DFT results

## LaPt2CdIn [I-4m2, no. 119]
r2SCAN meta-GGA results
energy of formation: -0.85 eV per atom

## Li6BaPd [Imm2, no. 44], ISPIN = 1
r2SCAN meta-GGA results
energy of formation: -0.11 eV per atom

## WNbCSi [Pmm2, no. 25]
revTPSS results
remark: doubtful: it includes the strain energy of another functional's geometry
energy of formation: -0.12 eV per atom

## Co3F8 [C2/m, no. 12]
r2SCAN+U results
energy of formation: -2.17 eV per atom

## Ba3Cd2Sb4 [C2/m, no. 12]
r2SCAN+rVV10 results
energy of formation: -0.96 eV per atom

## V3Si2 [P4/mbm, no. 127]
DFT (PBEsol) results
energy of formation: -0.55 eV per atom

## NiIn2 [I4/mcm]
r2SCAN meta-GGA results
energy of formation: -0.14 eV per atom

## AgNbS2 [R3m]
r2SCAN meta-GGA results
energy of formation: -0.90 eV per atom

## NiMn2TeO6 [P21/c]
r2SCAN+U results
energy of formation: -1.59 eV per atom

## Mg3Rh [P-1]
DFT (PBEsol) results
energy of formation: -0.26 eV per atom

## Rb2MnF5 [P4/mmm]
r2SCAN meta-GGA results
energy of formation: -3.02 eV per atom

## Y2Hf4O11 [P1, no. 1]
DFT (PBE) results
energy of formation: -3.48 eV per atom

## Li2CdSe2 [R3m, no. 160]
r2SCAN+rVV10 results
energy of formation: -1.12 eV per atom

## PrOCl [P4/nmm, no. 129]
DFT-LDA results
energy of formation: -3.29 eV per atom
experimental value: formation enthalpy = -1014 kJ/mol (powder, average of published experimental values)

## 2H-WSSe
PBE+D3(BJ) results
energy of formation: -0.76 eV per atom

## Sc4Se3N [Pm-3m]
PET-OMAD-S (machine-learned potential) results
energy of formation: -1.47 eV per atom

## Cs2GeO3 [C2/m, no. 12]
r2SCAN+rVV10 results
energy of formation: -1.95 eV per atom

## BaCuSbTe3 [Pmn2_1, no. 31]
r2SCAN meta-GGA results
energy of formation: -0.77 eV per atom

## Cs2CdMnF6 [Fm-3m, no. 225]
r2SCAN meta-GGA results
energy of formation: -2.86 eV per atom

## MoRhCo2 [P4/mmm, no. 123]
DFT (PBEsol) results
energy of formation: -0.07 eV per atom

## LaSn2Pb [P4/mmm, no. 123]
DFT (PBEsol) results
energy of formation: -0.60 eV per atom

## SrS4O13 [C2/c]
r2SCAN+rVV10 results
energy of formation: -1.62 eV per atom

## CsBe2H5 [C2, no. 5]
r2SCAN meta-GGA results
energy of formation: -0.23 eV per atom

## Na2MnAlH6 [Fm-3m, no. 225]
r2SCAN meta-GGA results
energy of formation: -0.09 eV per atom